DFT results

Sc₆Ti₇Ni₁₆ (#225) by r²SCAN => interband ε2 (0.5 eV) 82, interband ε2 (0.75 eV) 70, interband ε2 (1 eV) 51, interband ε2 (1.25 eV) 32, interband ε2 (1.5 eV) 20, interband ε2 (2 eV) 28
terbium arsenide (TbAs) (#225) by r²SCAN => mean Bader charge (Tb) 1.72 e, mean Bader charge (As) -1.72 e
CsOsIrP2 (I-4m2) by r²SCAN => electrons per atom (filled shells, Cs 5p) 6.0, band centre from the Fermi level (filled shells, Cs 5p) -9.47 eV, electrons per atom (filled shells, Os 5d) 7.2, band centre from the Fermi level (filled shells, Os 5d) -2.95 eV, electrons per atom (filled shells, Ir 5d) 8.1, band centre from the Fermi level (filled shells, Ir 5d) -3.54 eV
crystalline Ta₃Al/a-ZrO₂, interfacial oxygen 7 nm⁻² by r2SCAN with HSE06 band edges (remark: a learned potential made the glass; doubtful) => hole barrier 4.032 eV
Mo₂Co (#140), -1.5% uniaxial strain along [110] by GGA-PBEsol => volume 14 Å³ per atom
Ba₆Fe₈S₁₅ (#87) by r2SCAN and PBEsol+U => electronic permittivity 18.8, ionic permittivity 8.55, refractive index 4.34, birefringence 1.641, reflectance below the gap 0.391, electronic polarisability 138 Å³ per formula unit
LuBiO₄ (#13) by r²SCAN => shear modulus 32.1 GPa, Young's modulus 89.7 GPa, Poisson ratio 0.40, density 9.82 g/cm³, hydrostatic bulk modulus 139 GPa, universal anisotropy index 11
Sm2Pd2Pb (P4/mbm) by r²SCAN => volume 23 Å³ per atom; vs measured: volume = 22.91 Å³/atom (diffraction)
Y₄RuIr₂ (#166) by r²SCAN => states at Fermi level with spin-orbit coupling 0.46 per eV per atom, cohesive energy with spin-orbit coupling 5.71 eV/atom
silver metagermanate (Ag₂GeO₃) (#19), Ge-site Al (Al_{Ge}) by HSE (remark: further charges may be stable) => transition level above valence band (0/-1) 0.38 eV, transition level below conduction band (0/-1) 0.93 eV
Hf₃FeRh₂GaAl₂ (#44) by r²SCAN => computed band gap 0.0 eV
NiRhIn₂ (#123) by r²SCAN => formation energy -0.3 eV per atom
TlCdMoF₇ (#63) by r2SCAN+U => nearest neighbours (Mo–F) 1.98 Å, nearest neighbours (Cd–F) 2.22 Å, nearest neighbours (Tl–F) 2.93 Å
SnGeO₄ (#65), Sn vacancy (V_{Sn}) by HSE => transition level above valence band (-3/-4) 2.17 eV, transition level below conduction band (-3/-4) 0.80 eV
Pnma TiSi(001) on F-43m CdSe(110) by r2SCAN+rVV10 (remark: this method failed a lab check: work of separation) => work of separation 1.06 J/m²
RbSn₂BrCl₄ (#140) by r2SCAN+rVV10 => mean Bader charge (Rb) 0.87 e, mean Bader charge (Sn) 1.29 e, mean Bader charge (Br) -0.64 e, mean Bader charge (Cl) -0.70 e